Bulk modulus: theory against experiment

brucite-type Mn(OH)2: calculated: r²SCAN+U+rVV10 58 GPa; r²SCAN 50 GPa; r²SCAN+rVV10 58 GPa; r²SCAN+U 50 GPa | lab: 41 GPa (powder, neutron diffraction under pressure)
AlB2-type VB2 (P6/mmm): calculated: AM05 304 GPa; HSE 314 GPa; GGA-PBE 284.5 GPa; LDA 315.6 GPa; GGA-PBEsol 299.5 GPa | lab: 262 GPa (high-pressure X-ray diffraction); 286 GPa; 322 GPa
spinel Co2GeO4: calculated: r²SCAN+U 196 GPa | lab: 192 GPa
perovskite SrIrO3 (Pnma): calculated: r²SCAN 189 GPa; GGA-PBEsol 192 GPa | lab: 187.1 GPa
alpha-MoSi2 (I4/mmm): calculated: LDA 227 GPa; HSE06+D3 252 GPa; PBE+D3 223 GPa; revPBE+D3 235 GPa; HSE 230 GPa | lab: 191.8 GPa (tetragonal, sample density 5.991 g/cm3, about 96% dense); 193.5 GPa (tetragonal, sample density 6.041 g/cm3, about 97% dense); 188.7 GPa (tetragonal, 298 K, sample density 5.966 g/cm3, about 95% dense); 210 GPa
rock-salt NbC (Fm-3m): calculated: PBE0 334 GPa; GGA-PBE 301.9 GPa; BLYP 274 GPa; HSE 332.1 GPa; GGA-PBEsol 321.9 GPa | lab: 311 GPa (NaCl type); 300 GPa (ultrasonic); 307 GPa (initial value from lattice parameter compression, shock-based marker pressure scale, high-pressure X-ray diffraction); 296 GPa
xenotime YPO4 (I41/amd): calculated: r²SCAN 149 GPa; GGA-PBEsol 146.7 GPa; r²SCAN+rVV10 156 GPa; GGA-PBE 132 GPa; AFQMC on the volume (with the RPA's size correction) 146.1 GPa | lab: 132 GPa (zircon, ultrasound); 149 GPa (zircon, 300 K, synchrotron powder XRD)
Fe2As (P4/nmm): calculated: r²SCAN 107 GPa; r²SCAN+D4 110 GPa; LDA 196 GPa; PBEsol, Reuss's bound, as under hydrostatic pressure 167 GPa; GGA-PBEsol 172 GPa | lab: 168.6 GPa (high-pressure synchrotron X-ray diffraction)
CaWO4 (I41/a): calculated: HSE 77.2 GPa; r²SCAN 84.74 GPa; GGA-PBE 72.2 GPa; PBE0 77.6 GPa; GGA-PBEsol 81.54 GPa | lab: 77 GPa (scheelite, powder, high-pressure X-ray diffraction); 74 GPa (scheelite, powder, ADXRD in diamond-anvil cell)
pyrite-type IrTe2: calculated: r²SCAN+rVV10 126 GPa; r²SCAN 121 GPa | lab: 126 GPa (powder)
perovskite KZnF3 (Pm-3m): calculated: r²SCAN 84.7 GPa; HSE 77.5 GPa; MS2 82.4 GPa; GGA-PBEsol 80.75 GPa; LDA 95.7 GPa | lab: 79.97 GPa (perovskite, 295 K, adiabatic, ultrasonic pulse); 80 GPa (adiabatic)
O'3-NaNiO2 (C2/m): calculated: r²SCAN 131 GPa; GGA-PBE 108 GPa; LDA 140 GPa; GGA-PBEsol 123 GPa; PBE0, Reuss's bound, as under hydrostatic pressure 123 GPa | lab: 119.6 GPa (monoclinic Jahn-Teller distorted layered, 290 K, high-pressure neutron powder diffraction)
CaMoO4 (I41/a): calculated: LDA 95.01 GPa; PET-OMat-S+D3(BJ) (machine-learned potential) 80 GPa | lab: 80.17 GPa (tetragonal, single crystal, 298 K, Hill average of single-crystal constants, adiabatic, ultrasonic pulse); 81.92 GPa (293 K, adiabatic, Hill average from single-crystal elastic constants); 81 GPa (powellite, single crystal, 298 K, adiabatic); 82 GPa (high-pressure X-ray diffraction)
R8 Si (R-3): calculated: GGA-PBEsol 86.12 GPa; GGA-PBE 80.13 GPa; Tersoff (force field) 91.1 GPa; r²SCAN 87.02 GPa; LDA 88.88 GPa | lab: 108 GPa (Si-XII (r8), pressure derivative fixed at 5, compression)
fcc Ar (Fm-3m): calculated: PET-OMAD-S+D3(BJ) (machine-learned potential) 1.73 GPa; r²SCAN+D3(BJ) 3.15 GPa; LDA 7.2 GPa; rev-vdW-DF2 3.73 GPa; HSE06+D3 2.01 GPa | lab: 2.7 GPa (fcc, low temperature); 2.67 GPa (fcc, low temperature); 2.68 GPa (solid, 0 K)
DyVO4 (I41/a): calculated: r²SCAN 162 GPa | lab: 153 GPa (powder, high-pressure XRD in boron nitride)